First-principles data

Task: estimate the OFR2 result for FePd (iron palladium) (No. 141) (+1% biaxial strain in the (001) plane, other dimensions held).
Answer: net moment 1.7 μB per atom
Experimentally, unstrained FePd (alloy, Fm-3m) has a saturation moment per atom of 1.685 μB (magnetic induction).